Simulation summary

According to PET-OMat-S (machine-learned potential), Rb2TiCl4Br2 (I4/mmm) has a volume of 31.8 Å^3/atom.
According to r2SCAN, CsAlSi3O8 (P-1) has a volume of 14.9 Å^3/atom.
At the r2SCAN level, HoHfN2 (P4/mmm) shows a volume of 12.8 Å^3/atom.
At the r2SCAN level, SrPdIn2 (Cmcm) shows a volume of 24.7 Å^3/atom.
According to r2SCAN, Ba2RhZn6 (P-3m1) has a volume of 23.4 Å^3/atom.
At the LDA level, rock-salt GaN (Fm-3m) (under uniaxial strain of -1% in the [001] direction) shows a volume of 9.1 Å^3/atom. When unstrained GaN (P63mc) is measured, the volume is 11.52 Å³/atom (diffraction).
According to PBEsol, VMo7 (P4/mmm) has a volume of 15.0 Å^3/atom.
According to r2SCAN, Ba2Zn2SiGe (P-6m2) has a volume of 27.3 Å^3/atom.